First-principles data

Ba2ZrSnO6 [Fm-3m, No. 225], +1.2% shear strain between [001] and [110] / PBEsol / min. optical phonon freq. at Γ (imag. as negative) 24.02 cm-1 / ⟨ε∞⟩ 4.682 / n_avg (long-wavelength limit, mean over directions) 2.164
BaCa2Sb2 [P-3m1, No. 164] / PET-MAD-S 1.6 (machine-learned potential) / min. optical phonon freq. at Γ (imag. as negative) 74.02 cm-1 / orientation-averaged phonon thermal conductivity at 300 K 2.802 W m⁻¹ K⁻¹ / κph(300 K) perpendicular to the c axis 2.749 W m⁻¹ K⁻¹ / lattice thermal conductivity κL along c at 300 K 2.907 W m⁻¹ K⁻¹ / average lattice thermal conductivity of the isotopically pure crystal at 300 K 2.823 W m⁻¹ K⁻¹
In2GaN3 [P-3m1, No. 164] / PBEsol / min. optical phonon freq. at Γ (imag. as negative) 105.4 cm-1
InB3P4 [P-4m2, No. 115] / PET-OMat-S (machine-learned potential) / min. optical phonon freq. at Γ (imag. as negative) 84.67 cm-1
Sn2PbSi5 [Cm] / GFN1-xTB (tight binding) / min. optical phonon freq. at Γ (imag. as negative) 30.57 cm-1
TaMo5Pt2 [P-4m2, No. 115] / PET-OMat-S (machine-learned potential) / min. optical phonon freq. at Γ (imag. as negative) 72.72 cm-1
AgAl [P-3m1, No. 164] / PBEsol / min. optical phonon freq. at Γ (imag. as negative) 57.45 cm-1 / phonon-limited basal-plane resistivity at 300 K 7.342 uOhm cm / phonon resistivity ρph parallel to c at T = 300 K 9.614 uOhm cm / EPC constant λ 0.351 / electronic MFP λe (T = 300 K) 17.74 nm
In2BP2As [I-4m2, No. 119] / LDA / min. optical phonon freq. at Γ (imag. as negative) 45.84 cm-1
Ta2Ag [P-3m1, No. 164] / EAM (force field) (remark: doubtful: it relaxed to a cell whose proportions differ from the given one's by over 8%) / min. optical phonon freq. at Γ (imag. as negative) 78.50 cm-1
BeZn2S3 [P3m1], +2% biaxial strain in the (10-10) plane / PBEsol / min. optical phonon freq. at Γ (imag. as negative) 68.06 cm-1 / orientation-averaged phonon thermal conductivity at 300 K 18.23 W m⁻¹ K⁻¹ / κph(300 K) perpendicular to the c axis 19.08 W m⁻¹ K⁻¹ / lattice thermal conductivity κL along c at 300 K 16.52 W m⁻¹ K⁻¹ / average lattice thermal conductivity of the isotopically pure crystal at 300 K 19.21 W m⁻¹ K⁻¹
full-Heusler TiNi2Sn / PBEsol / min. optical phonon freq. at Γ (imag. as negative) 116.3 cm-1
NbTiMo2 [Fm-3m, No. 225] / PBEsol / min. optical phonon freq. at Γ (imag. as negative) 179.7 cm-1 / EPC constant λ 0.647 / electronic MFP λe (T = 300 K) 5.228 nm
CaF2-type nickel disilicide / r2SCAN / min. optical phonon freq. at Γ (imag. as negative) 318.1 cm-1 / EPC constant λ 0.269 / electronic MFP λe (T = 300 K) 14.25 nm
AlBNAs [R3m, No. 160], at 4 GPa / PBEsol / min. optical phonon freq. at Γ (imag. as negative) 148.6 cm-1
CdI2-type hafnium(IV) selenide, +1.6% biaxial strain in the (0001) plane / PET-OMAD-S+D3(BJ) (machine-learned potential) / min. optical phonon freq. at Γ (imag. as negative) 102.1 cm-1
AuCu3-type YIn3 [Pm-3m], +0.5% biaxial strain in the (001) plane / PBEsol / min. optical phonon freq. at Γ (imag. as negative) 92.00 cm-1 / phonon-limited basal-plane resistivity at 300 K 13.16 uOhm cm / phonon resistivity ρph parallel to c at T = 300 K 12.54 uOhm cm / EPC constant λ 0.468 / electronic MFP λe (T = 300 K) 9.499 nm [experiment: unstrained YIn3 (Pm-3m): resistivity = 8 μΩ cm (single crystal, 295 K, four-wire resistance)]
WMoC [I-4m2] / PET-MAD-S 1.6 (machine-learned potential) / min. optical phonon freq. at Γ (imag. as negative) 109.7 cm-1
antifluorite dimagnesium silicide, -1.5% biaxial strain in the (001) plane / SevenNet-l3i5 (machine-learned potential) / min. optical phonon freq. at Γ (imag. as negative) 194.1 cm-1
HfMoN2 [P-6m2, No. 187], at 6 GPa / MACE-MPA-0 (machine-learned potential) / min. optical phonon freq. at Γ (imag. as negative) 144.7 cm-1
TiTaCSi [R3m] / SevenNet-l3i5 (machine-learned potential) / min. optical phonon freq. at Γ (imag. as negative) 158.7 cm-1
In2AlP2Sb [I-4m2] / PBEsol / min. optical phonon freq. at Γ (imag. as negative) 42.59 cm-1 / orientation-averaged phonon thermal conductivity at 300 K 8.796 W m⁻¹ K⁻¹ / κph(300 K) perpendicular to the c axis 11.02 W m⁻¹ K⁻¹ / average lattice thermal conductivity of the isotopically pure crystal at 300 K 8.818 W m⁻¹ K⁻¹
cubic mercury difluoride, -2.4% uniaxial strain along [111] / PBEsol / min. optical phonon freq. at Γ (imag. as negative) 182.3 cm-1
smithsonite (ZnCO3) [R-3c] / PBEsol / min. optical phonon freq. at Γ (imag. as negative) 150.5 cm-1 / ⟨ε∞⟩ 3.486 / orientation-averaged phonon thermal conductivity at 300 K 5.194 W m⁻¹ K⁻¹ / κph(300 K) perpendicular to the c axis 5.136 W m⁻¹ K⁻¹ / lattice thermal conductivity κL along c at 300 K 5.310 W m⁻¹ K⁻¹ / average lattice thermal conductivity of the isotopically pure crystal at 300 K 5.268 W m⁻¹ K⁻¹ [experiment: thermal conductivity = 2.56 W/(m K) (smithsonite, 298 K), thermal conductivity = 3.47 W/(m K) (polycrystal, 308 K, Birch-type apparatus on machined disks)]
hexagonal trisodium antimonide [P63/mmc, No. 194], -2% biaxial strain in the (0001) plane / PBEsol / min. optical phonon freq. at Γ (imag. as negative) 39.30 cm-1